Ba2Y2O5 (space group C2/m) / r2SCAN shifted to the HSE06 gap / refractive index at 589 nm at 11° to the c axis: 1.95 / refractive index for 589 nm light polarised at an angle of 23° to the a-axis: 1.96 / refractive index n along [010] at λ = 589 nm: 1.98
pyrochlore sodium tantalum oxide / LAK / average volume per atom: 14.3 Å^3/atom [observed: NaTaO3 (Pnma): volume = 12.54 Å³/atom (diffraction)]